compound & space group & system & observed & functional & remark & result \\
\hline
Tm5NiPb3 & P6_3/mcm, hexagonal & - & - & r2SCAN & - & Tm 5d contribution to N(E_F) in states per eV per Tm atom 0.91; Ni 3d contribution to N(E_F) in states per eV per Ni atom 0.38; Pb 6s contribution to N(E_F) in states per eV per Pb atom 0.019; Pb 6p contribution to N(E_F) in states per eV per Pb atom 0.20 \\
Ba3Nb2O2(PO4)4 & P-1, triclinic & C(O) defect, Wyckoff 2i, x = 0.05, y = 0.19, z = 0.22, growth conditions giving the defect its lowest formation energy & - & r²SCAN with HSE06 band edges & further charges may be stable & formation energy E_f of the defect with charge +4 for a Fermi level at the top of the valence band -5.62 eV; formation energy E_f of the defect with charge +3 for a Fermi level at the top of the valence band -3.42 eV; formation energy E_f of the defect with charge +2 for a Fermi level at the top of the valence band -1.41 eV; formation energy E_f of the defect with charge +1 for a Fermi level at the top of the valence band 1.33 eV; formation energy E_f of the defect with charge 0 for a Fermi level at the top of the valence band 4.58 eV; formation energy E_f of the defect with charge -1 for a Fermi level at the top of the valence band 7.75 eV \\
MgIn2Se4 & R-3m & at 300 K & - & r²SCAN+rVV10 & - & median MFP of heat-carrying phonons 47 nm; median v_g (heat carriers) 1.8 km s⁻¹; median τ of heat-carrying phonons 25 ps \\
HfNb3C4 & Pm-3m, cubic & - & - & LDA & - & cell volume per atom 11.1 A^3/atom \\
Li4Cr3Ti3Sn2O16 & Cm, monoclinic & - & - & r²SCAN+U & - & net magnetic moment μ 0.07 μB/atom \\
NbIrSi & F-43m, cubic & (111)-oriented surface & - & r2SCAN & may be polar & surface energy σ 2.25 J/m2 \\
Cs2In2TeS3 & Cm, monoclinic & - & - & r²SCAN+rVV10 & - & net magnetic moment μ 0.00 μB/atom \\
Pr5Co19B6 & P6/mmm, hexagonal & - & - & r2SCAN & - & non-4f contribution to the total magnetic moment 18.81 μB per formula unit; magnetization excluding 4f moments 0.58 T; degree of spin polarisation at the Fermi energy in per cent (4f moments omitted) -45 \\
CaPd4P3 & P4/mmm, tetragonal & - & - & r2SCAN & - & ε_2^inter(0.5 eV) 39; ε_2^inter(0.75 eV) 30; ε_2^inter(1 eV) 21; ε_2^inter(1.25 eV) 14; ε_2^inter(1.5 eV) 12; ε_2^inter(2 eV) 8.3 \\
KI & Fm-3m & - & volume = 44.09 Å³/atom (diffraction) & r²SCAN+rVV10 & - & cell volume per atom 43.0 A^3/atom \\
KNa2VSe4 & I-42m, tetragonal & - & - & PBEsol & - & enthalpy of formation -0.89 eV atom⁻¹ \\
PtSi2As4 & P-1, triclinic & - & - & r²SCAN+rVV10 & - & theoretical density 6.05 g cm⁻³; decomposition energy (negative if stable) 97 meV per atom; cohesive energy (E_coh) 4.22 eV atom⁻¹ \\
Cu2NiSi & P-3m1, trigonal & (10-12)-oriented surface, without spin polarization & - & r2SCAN & perhaps lowered by a distortion & surface energy σ 1.00 J/m2 \\
Pd2AlPb3 & Fmm2, orthorhombic & - & - & optPBE-vdW & - & enthalpy of formation -0.19 eV atom⁻¹ \\
VO2 & C2/m, monoclinic & - & - & r²SCAN+U & - & ⟨V_Bader⟩(V) 7.1 Å³; ⟨V_Bader⟩(O) 13.1 Å³ \\
Mg6Rh5Au & Cmmm, orthorhombic & - & - & r2SCAN & - & Drude plasma frequency 5.33 eV; rms Fermi velocity ⟨v_F²⟩^(1/2) 6.28 ×10⁵ m/s; ρ_0 × λ 11.7 ×10⁻¹⁶ Ω m²; minimum plasma frequency 4.94 eV; maximum plasma frequency 5.74 eV; best-axis ρλ 10.5 ×10⁻¹⁶ Ω m² \\